DFT results

[r²SCAN + SOC] Co3Pt5 (space group Cmmm): spin magnetization = 0.88 T
[r²SCAN + SOC] Ni5Sb (space group Cmmm): spin magnetization = 0.26 T
[r²SCAN + SOC] NiPdPt4 (space group P4/mmm): spin magnetization = 0.36 T
[r²SCAN + SOC] Hf2Co3Ir (space group R-3m): spin magnetization = 0.54 T
[r²SCAN + SOC] Cr4CoAgSe8 (space group F-43m, No. 216): spin magnetization = 0.34 T
[r²SCAN + SOC] BaCu(SeO3)2 (space group Pmn21): spin magnetization = 0.07 T
[r²SCAN + SOC] AgCrF6 (space group P-1): spin magnetization = 0.11 T
[r²SCAN + SOC] V3As2 (space group P4/m, No. 83): spin magnetization = 0.15 T
[r²SCAN + SOC] TiVWMn (space group F-43m): spin magnetization = 0.37 T
[r²SCAN + SOC] Cr4InAgTe8 (space group F-43m, No. 216): spin magnetization = 0.36 T
[r²SCAN + SOC] AuCo2Hf (space group P4/mmm, No. 123): spin magnetization = 0.19 T
[r²SCAN + SOC] Fe2CoPd9 (space group P4/mmm): spin magnetization = 0.82 T
[r²SCAN + SOC] NiPd8Cu2 (space group C2/m): spin magnetization = 0.24 T
[r²SCAN + SOC] Fe14WGe (space group Cmmm, No. 65): spin magnetization = 2.10 T
[r²SCAN + SOC] HfZrFeIr (space group F-43m): spin magnetization = 0.17 T
[r²SCAN + SOC] SnPt6Cr (space group P4/mmm, No. 123): spin magnetization = 0.31 T
[r²SCAN + SOC] MnFe2Si (space group P4/mmm, No. 123): spin magnetization = 1.81 T; vs observed: MnFe2Si (Fm-3m): saturation moment per atom 0.625 μB (isothermal magnetization at 100 K)
[r²SCAN + SOC] C14H20MnN2O14 (space group P-1, No. 2): spin magnetization = 0.12 T
[r²SCAN + SOC] AgPtPd2 (space group R-3m, No. 166): spin magnetization = 0.11 T
[r²SCAN + SOC] GaFeHf (space group Amm2, No. 38): spin magnetization = 0.16 T
[r²SCAN + SOC] CoFeGeSi (space group P21, No. 4): spin magnetization = 0.34 T
[r²SCAN + SOC] TiFe4Ga3 (space group Pmmm): spin magnetization = 0.99 T
[r²SCAN + SOC] ZnPt5Ni2 (space group Pbam, No. 55): spin magnetization = 0.29 T
[r²SCAN + SOC] CrCu2Rb2S4 (space group P42/mcm, No. 132): spin magnetization = 0.11 T